At the DFT-r2SCAN level, a random substitutional alloy of Ti₁.₅Zr₁.₅Si (P4₂/n, tetragonal) shows a volume of 18.6 Å³/atom.
According to DFT-r2SCAN, Hf4AuGeC2 (P-6m2) has a volume of 16.1 Å³/atom.
At the DFT (LDA) level, AuBiCa₂ (Fm3̄m, cubic) shows a volume of 25.2 Å³/atom.
According to DFT-r2SCAN, AlBi₂Li₃ (Ibam, orthorhombic) has a volume of 23.3 Å³/atom.
According to DFT-r2SCAN, CaH₂ (Fm3̄m, cubic) has a volume of 13.3 Å³/atom. In experiments on CaH2 (Pnma), the volume is 12.23 Å³/atom (293 K, diffraction).
At the DFT-r2SCAN level, H₆Mg₃Pt (Cmc2₁, orthorhombic) shows a volume of 9.6 Å³/atom.
According to r2SCAN+rVV10, K₃N₅Zn₆ (P6₃/mmc, hexagonal) has a volume of 23.2 Å³/atom.
At the DFT-r2SCAN level, Ga2MoO4(SeO3)2 (Pnma) shows a volume of 13.3 Å³/atom. Experiment gives it a volume of 13.16 Å³/atom (293 K, diffraction).
According to DFT-r2SCAN, ordered Mg₀.₅Zn₀.₅Au (P4/mmm, tetragonal) has a volume of 16.5 Å³/atom.
According to DFT-r2SCAN, HfNa₃Np₃S₈ (R3̄m, rhombohedral) has a volume of 24.8 Å³/atom.
According to r2SCAN+rVV10, Pd₃Ti₂ (C2/m, monoclinic) has a volume of 15.1 Å³/atom. When Pd3Ti2 (Cmcm) is measured, the volume is 15.33 Å³/atom (diffraction).
According to DFT-r2SCAN, AgAlMnTe₃ (P1, triclinic) has a volume of 31.0 Å³/atom.
At the r2SCAN+rVV10 level, FrLiSe₂Zn (I4̄m2, tetragonal) shows a volume of 26.0 Å³/atom.
At the HISS+SOC level, CuGaZr (P6₃/mmc, hexagonal) shows a volume of 16.5 Å³/atom.
At the DFT-r2SCAN level, CuS₂Sc (C2/m, monoclinic) shows a volume of 18.9 Å³/atom. Measurements on CuS2Sc (P3m1) find a volume of 18.40 Å³/atom (diffraction).
At the r2SCAN+rVV10 level, CuNa₂NbS₄ (P4̄2m, tetragonal) shows a volume of 31.9 Å³/atom.
According to DFT-r2SCAN, Ga₁₆Ir₇Ti₆ (Fm3̄m, cubic) has a volume of 15.4 Å³/atom.
According to r2SCAN+rVV10, C13H14O7 (C2/c) has a volume of 8.7 Å³/atom.
According to DFT (LDA), Ga₂Se₃ (I4₁md, tetragonal) (-1.2% biaxial strain parallel to (001)) has a volume of 26.5 Å³/atom. As measured, unstrained Ga2Se3 (Cc) has a volume of 24.56 Å³/atom (diffraction).
According to DFT-r2SCAN, Ge₂Li₂Ni₃ (R3̄m, rhombohedral) has a volume of 12.7 Å³/atom.
At the r2SCAN+rVV10 level, Ag2HgGeTe2Se2 (C2) shows a volume of 28.3 Å³/atom.
At the DFT-r2SCAN level, ordered Hf₂.₅Zr₀.₅Zn₂ (P4/mmm, tetragonal) shows a volume of 18.8 Å³/atom.
According to r2SCAN+D3(BJ), BiSSb₃SeTe₄ (Cm, monoclinic) has a volume of 30.6 Å³/atom.
According to DFT-r2SCAN, As₂Zn (I4₁22, tetragonal) has a volume of 21.5 Å³/atom. Measurements on As2Zn (P21/c) find a volume of 23.29 Å³/atom (diffraction).
According to DFT-r2SCAN, V5Si3 (I4/mcm) has a volume of 12.8 Å³/atom. In the lab, it shows a volume of 13.21 Å³/atom (diffraction).
At the DFT-r2SCAN level, O₄SiSm₂Te (Pbcm, orthorhombic) shows a volume of 15.5 Å³/atom. Experiment gives O4SiSm2Te (Pbcm) a volume of 15.22 Å³/atom (diffraction).
According to DFT-HSE06, Ba₄Bi₂S (I4/mmm, tetragonal) (under an applied pressure of 3 GPa) has a volume of 41.0 Å³/atom.
According to DFT-r2SCAN, Ba₄CaCo₂N₄ (P2₁/c, monoclinic) has a volume of 23.4 Å³/atom.
At the DFT-r2SCAN level, Ta3WB4 (Pm) shows a volume of 11.0 Å³/atom.
According to r2SCAN+D3(BJ), S₂Se₄W₃ (P3m1, trigonal) has a volume of 20.2 Å³/atom.
At the DFT-PBEsol level, Al₃InP₂Sb₂ (C2, monoclinic) shows a volume of 25.5 Å³/atom.
At the r2SCAN+rVV10 level, BiKMgSe₃ (P2₁/m, monoclinic) shows a volume of 30.6 Å³/atom.